Q: What does r²SCAN+DMFT at 600 K with a fixed double counting, paramagnetic give for Mo₃CrRh₁₁Pt in Amm2?
A: The DMFT gap in the paramagnetic phase is 0.0 eV, the correlation-induced mass enhancement calculated with DMFT is 1.42, the instantaneous on-site magnetic moment m_inst (DMFT) is 2.56 μB and the DMFT persistent local moment is 1.42 μB.

Q: What does r²SCAN+DMFT at 600 K with a fixed double counting, paramagnetic give for Ti4SnSb in I4mm?
A: The DMFT gap in the paramagnetic phase is 0.0 eV, the correlation-induced mass enhancement calculated with DMFT is 1.38, the instantaneous on-site magnetic moment m_inst (DMFT) is 1.673 μB and the DMFT persistent local moment is 0.32 μB.

Task: estimate the PBEsol+DMFT at 600 K with a fixed double counting, paramagnetic result for TbTiSi in P4/nmm (remark: 4f levels left out; 4f moments left out).
Answer: DMFT gap in the paramagnetic phase 0.0 eV, correlation-induced mass enhancement calculated with DMFT 1.22, DMFT Sommerfeld coefficient per mole of formula units 11.6 mJ/(mol K²), largest equal-time local moment ⟨m_z²⟩^(1/2) from dynamical mean-field theory (DMFT) 1.66 μB and maximum persistent local moment μ_loc (one Cartesian component, paramagnetic DMFT) 0.35 μB

Q: What does PBEsol+DMFT at 600 K with J = 0.38 eV, paramagnetic give for MnTaN in P4/nmm (j: 0.38, double counting: following, bands: pbesol, kelvin: 600)?
A: The DMFT gap in the paramagnetic phase is 0.0 eV, the correlation-induced mass enhancement calculated with DMFT is 1.49, the DMFT Sommerfeld coefficient per mole of formula units is 12.6 mJ/(mol K²), the maximum persistent local moment μ_loc (one Cartesian component, paramagnetic DMFT) is 0.57 μB and the largest equal-time local moment ⟨m_z²⟩^(1/2) from dynamical mean-field theory (DMFT) is 1.77 μB.

Task: estimate the PBEsol+DMFT at 600 K with a fixed double counting, paramagnetic result for Mn₂InC in P6₃/mmc (double counting: fixed, bands: pbesol, kelvin: 600).
Answer: DMFT gap in the paramagnetic phase 0.0 eV, correlation-induced mass enhancement calculated with DMFT 4.19, DMFT Sommerfeld coefficient per mole of formula units 75.7 mJ/(mol K²), DMFT persistent local moment 1.84 μB and instantaneous on-site magnetic moment m_inst (DMFT) 2.58 μB

Task: estimate the PBEsol+DMFT at 600 K with a fixed double counting, paramagnetic result for Ti2ReAl3 in P63/mmc (double counting: fixed, bands: pbesol, kelvin: 600).
Answer: DMFT gap in the paramagnetic phase 0.0 eV, correlation-induced mass enhancement calculated with DMFT 1.18, DMFT Sommerfeld coefficient per mole of formula units 10.1 mJ/(mol K²), DMFT persistent local moment 0.18 μB and instantaneous on-site magnetic moment m_inst (DMFT) 1.602 μB

Task: estimate the PBEsol+DMFT at 600 K with a fixed double counting, paramagnetic result for ScMn2Ga5 in P4/mmm (double counting: fixed, bands: pbesol, kelvin: 600).
Answer: DMFT gap in the paramagnetic phase 0.0 eV, maximum persistent local moment μ_loc (one Cartesian component, paramagnetic DMFT) 3.02 μB and largest equal-time local moment ⟨m_z²⟩^(1/2) from dynamical mean-field theory (DMFT) 3.29 μB

Q: What does r²SCAN+DMFT at 600 K with no U on the anions and a fixed double counting, paramagnetic give for CsTi2BiTe in I4mm (double counting: fixed, bands: r2scan, kelvin: 600)?
A: The DMFT gap in the paramagnetic phase is 0.0 eV, the maximum persistent local moment μ_loc (one Cartesian component, paramagnetic DMFT) is 0.74 μB and the largest equal-time local moment ⟨m_z²⟩^(1/2) from dynamical mean-field theory (DMFT) is 1.73 μB.

Q: What does r²SCAN+DMFT at 600 K with a fixed double counting, paramagnetic give for Mn₂TiAl in Fm3̄m (double counting: fixed, bands: r2scan, kelvin: 600)?
A: The DMFT gap in the paramagnetic phase is 0.0 eV and the largest equal-time local moment ⟨m_z²⟩^(1/2) from dynamical mean-field theory (DMFT) is 2.43 μB.

Q: What does PBEsol+DMFT at 600 K with a fixed double counting, paramagnetic give for V₃ZnN in R3̄m (double counting: fixed, bands: pbesol, kelvin: 600)?
A: The DMFT gap in the paramagnetic phase is 0.0 eV, the correlation-induced mass enhancement calculated with DMFT is 1.50, the DMFT Sommerfeld coefficient per mole of formula units is 30.8 mJ/(mol K²), the maximum persistent local moment μ_loc (one Cartesian component, paramagnetic DMFT) is 0.50 μB and the largest equal-time local moment ⟨m_z²⟩^(1/2) from dynamical mean-field theory (DMFT) is 1.95 μB.

Task: estimate the PBEsol+DMFT at 600 K with a fixed double counting, paramagnetic result for Sc2Fe3Si in P63/mmc.
Answer: DMFT gap in the paramagnetic phase 0.0 eV, correlation-induced mass enhancement calculated with DMFT 2.67, DMFT Sommerfeld coefficient per mole of formula units 117.3 mJ/(mol K²), largest equal-time local moment ⟨m_z²⟩^(1/2) from dynamical mean-field theory (DMFT) 2.05 μB and maximum persistent local moment μ_loc (one Cartesian component, paramagnetic DMFT) 1.12 μB

Q: What does PBEsol+DMFT at 600 K with a fixed double counting, paramagnetic give for MoMn4C2 in C2/c (double counting: fixed, bands: pbesol, kelvin: 600)?
A: The DMFT gap in the paramagnetic phase is 0.0 eV, the maximum persistent local moment μ_loc (one Cartesian component, paramagnetic DMFT) is 2.40 μB and the largest equal-time local moment ⟨m_z²⟩^(1/2) from dynamical mean-field theory (DMFT) is 2.97 μB.

Q: What does r²SCAN+DMFT at 600 K, paramagnetic give for NaSrNbVO6 in I4122 (double counting: following, bands: r2scan, kelvin: 600)?
A: The DMFT gap in the paramagnetic phase is 0.0 eV, the maximum persistent local moment μ_loc (one Cartesian component, paramagnetic DMFT) is 0.58 μB and the largest equal-time local moment ⟨m_z²⟩^(1/2) from dynamical mean-field theory (DMFT) is 1.55 μB.

Task: estimate the PBEsol+DMFT at 600 K with a fixed double counting, paramagnetic result for YTiRh₂H₁₂ in R3̄m (double counting: fixed, bands: pbesol, kelvin: 600).
Answer: DMFT gap in the paramagnetic phase 0.0 eV, correlation-induced mass enhancement calculated with DMFT 1.30, DMFT Sommerfeld coefficient per mole of formula units 9.1 mJ/(mol K²), maximum persistent local moment μ_loc (one Cartesian component, paramagnetic DMFT) 0.30 μB and largest equal-time local moment ⟨m_z²⟩^(1/2) from dynamical mean-field theory (DMFT) 1.57 μB

Task: estimate the r²SCAN+DMFT at 600 K with a fixed double counting, paramagnetic result for AgCu₃Ni₂Ge₂S₈ in P2 (double counting: fixed, bands: r2scan, kelvin: 600).
Answer: DMFT gap in the paramagnetic phase 0.0 eV, maximum persistent local moment μ_loc (one Cartesian component, paramagnetic DMFT) 0.70 μB and largest equal-time local moment ⟨m_z²⟩^(1/2) from dynamical mean-field theory (DMFT) 1.10 μB

Q: What does r²SCAN+DMFT at 600 K with a fixed double counting, paramagnetic give for CrAl₄C₄ in P6₃/mmc (double counting: fixed, bands: r2scan, kelvin: 600)?
A: The DMFT gap in the paramagnetic phase is 0.0 eV, the maximum persistent local moment μ_loc (one Cartesian component, paramagnetic DMFT) is 0.69 μB and the largest equal-time local moment ⟨m_z²⟩^(1/2) from dynamical mean-field theory (DMFT) is 2.00 μB.

Task: estimate the PBEsol+DMFT at 600 K with a fixed double counting, paramagnetic result for Co₂ZnSi in P4/mmm.
Answer: DMFT gap in the paramagnetic phase 0.0 eV, correlation-induced mass enhancement calculated with DMFT 1.50, DMFT Sommerfeld coefficient per mole of formula units 8.6 mJ/(mol K²), largest equal-time local moment ⟨m_z²⟩^(1/2) from dynamical mean-field theory (DMFT) 1.32 μB and DMFT persistent local moment 0.20 μB

Q: What does r²SCAN+DMFT at 600 K with a fixed double counting, paramagnetic give for Ca₂CoRu₃Ge₄ in P4̄m2?
A: The DMFT gap in the paramagnetic phase is 0.0 eV, the correlation-induced mass enhancement calculated with DMFT is 1.17, the instantaneous on-site magnetic moment m_inst (DMFT) is 1.445 μB and the DMFT persistent local moment is 0.13 μB.

Q: What does PBEsol+DMFT at 600 K with a fixed double counting, paramagnetic give for ZrTiSi₂ in Pmn2₁ (double counting: fixed, bands: pbesol, kelvin: 600)?
A: The DMFT gap in the paramagnetic phase is 0.0 eV, the correlation-induced mass enhancement calculated with DMFT is 1.09, the DMFT Sommerfeld coefficient per mole of formula units is 2.9 mJ/(mol K²), the maximum persistent local moment μ_loc (one Cartesian component, paramagnetic DMFT) is 0.05 μB and the largest equal-time local moment ⟨m_z²⟩^(1/2) from dynamical mean-field theory (DMFT) is 1.64 μB.

Task: estimate the r²SCAN+DMFT at 600 K with a fixed double counting, paramagnetic result for Co₂NbSn in I4/mmm (double counting: fixed, bands: r2scan, kelvin: 600).
Answer: DMFT gap in the paramagnetic phase 0.0 eV, maximum persistent local moment μ_loc (one Cartesian component, paramagnetic DMFT) 0.40 μB and largest equal-time local moment ⟨m_z²⟩^(1/2) from dynamical mean-field theory (DMFT) 1.67 μB

Task: estimate the r²SCAN+DMFT at 600 K with a fixed double counting, paramagnetic result for Ba5Cr5O14 in P-3m1 (double counting: fixed, kelvin: 600).
Answer: DMFT gap in the paramagnetic phase 0.0 eV, maximum persistent local moment μ_loc (one Cartesian component, paramagnetic DMFT) 2.72 μB and largest equal-time local moment ⟨m_z²⟩^(1/2) from dynamical mean-field theory (DMFT) 2.93 μB

Task: estimate the PBEsol+DMFT at 600 K with a fixed double counting, paramagnetic result for hexagonal Mn₅Si₃.
Answer: DMFT gap in the paramagnetic phase 0.0 eV, largest equal-time local moment ⟨m_z²⟩^(1/2) from dynamical mean-field theory (DMFT) 3.04 μB and maximum persistent local moment μ_loc (one Cartesian component, paramagnetic DMFT) 2.63 μB
In experiments on Mn5Si3 (P63/mcm), the band gap is 0 eV (metallic, no gap).

Task: estimate the r²SCAN+DMFT at 600 K with a fixed double counting, paramagnetic result for K₂Cu₄NiCoS₅ in I4̄m2 (double counting: fixed, bands: r2scan, kelvin: 600).
Answer: DMFT gap in the paramagnetic phase 0.0 eV, maximum persistent local moment μ_loc (one Cartesian component, paramagnetic DMFT) 1.09 μB and largest equal-time local moment ⟨m_z²⟩^(1/2) from dynamical mean-field theory (DMFT) 1.70 μB

Q: What does PBEsol+DMFT at 600 K, paramagnetic give for LiMn₈N₁₂ in P6̄m2 (double counting: following, bands: pbesol, kelvin: 600)?
A: The DMFT gap in the paramagnetic phase is 0.0 eV, the correlation-induced mass enhancement calculated with DMFT is 1.60, the DMFT Sommerfeld coefficient per mole of formula units is 49.7 mJ/(mol K²), the maximum persistent local moment μ_loc (one Cartesian component, paramagnetic DMFT) is 1.00 μB and the largest equal-time local moment ⟨m_z²⟩^(1/2) from dynamical mean-field theory (DMFT) is 2.23 μB.

Q: What does PBEsol+DMFT at 600 K with no U on the anions, paramagnetic give for BiMnVO5 in P-1 (double counting: following, bands: pbesol, kelvin: 600)?
A: The DMFT gap in the paramagnetic phase is 2.26 eV, the maximum persistent local moment μ_loc (one Cartesian component, paramagnetic DMFT) is 4.75 μB and the largest equal-time local moment ⟨m_z²⟩^(1/2) from dynamical mean-field theory (DMFT) is 4.78 μB.
Experiment gives BiMnVO5 (P-1) a band gap of 1.8 eV (powder, diffuse reflectance).

Q: What does r²SCAN+DMFT at 600 K with a fixed double counting, paramagnetic give for Fe₄Al₃Si in P4/mmm?
A: The DMFT gap in the paramagnetic phase is 0.0 eV, the largest equal-time local moment ⟨m_z²⟩^(1/2) from dynamical mean-field theory (DMFT) is 1.96 μB and the maximum persistent local moment μ_loc (one Cartesian component, paramagnetic DMFT) is 1.28 μB.

Q: What does r²SCAN+DMFT at 600 K with a fixed double counting, paramagnetic give for Heusler Co₂TiSi (double counting: fixed, kelvin: 600)?
A: The DMFT gap in the paramagnetic phase is 0.0 eV.

Q: What does PBEsol+DMFT at 600 K with a fixed double counting, paramagnetic give for CaZrMn₄Si₄ in P4/mmm?
A: The DMFT gap in the paramagnetic phase is 0.0 eV, the largest equal-time local moment ⟨m_z²⟩^(1/2) from dynamical mean-field theory (DMFT) is 2.69 μB and the maximum persistent local moment μ_loc (one Cartesian component, paramagnetic DMFT) is 2.10 μB.

Q: What does PBEsol+DMFT at 600 K, paramagnetic give for CrHf₇N₄ in Pm (double counting: following, bands: pbesol, kelvin: 600)?
A: The DMFT gap in the paramagnetic phase is 0.0 eV, the correlation-induced mass enhancement calculated with DMFT is 1.25, the DMFT Sommerfeld coefficient per mole of formula units is 16.7 mJ/(mol K²), the maximum persistent local moment μ_loc (one Cartesian component, paramagnetic DMFT) is 0.84 μB and the largest equal-time local moment ⟨m_z²⟩^(1/2) from dynamical mean-field theory (DMFT) is 2.30 μB.

Task: estimate the r²SCAN+DMFT at 600 K, paramagnetic result for MgMnN₂ in I4̄2d (double counting: following, bands: r2scan, kelvin: 600).
Answer: DMFT gap in the paramagnetic phase 0.0 eV, DMFT persistent local moment 1.66 μB and instantaneous on-site magnetic moment m_inst (DMFT) 2.44 μB

Task: estimate the PBEsol+DMFT at 600 K with no U on the anions and a fixed double counting, paramagnetic result for NiGaS₂ in I2₁2₁2₁ (double counting: fixed, bands: pbesol, kelvin: 600).
Answer: DMFT gap in the paramagnetic phase 0.4 eV, maximum persistent local moment μ_loc (one Cartesian component, paramagnetic DMFT) 0.86 μB and largest equal-time local moment ⟨m_z²⟩^(1/2) from dynamical mean-field theory (DMFT) 1.03 μB

Task: estimate the PBEsol+DMFT at 600 K with J = 0.5 eV and a fixed double counting, paramagnetic result for Sc₃CrC₄ in Immm (j: 0.5, double counting: fixed, bands: pbesol, kelvin: 600).
Answer: DMFT gap in the paramagnetic phase 0.0 eV, correlation-induced mass enhancement calculated with DMFT 1.76, DMFT Sommerfeld coefficient per mole of formula units 27.0 mJ/(mol K²), maximum persistent local moment μ_loc (one Cartesian component, paramagnetic DMFT) 0.92 μB and largest equal-time local moment ⟨m_z²⟩^(1/2) from dynamical mean-field theory (DMFT) 2.04 μB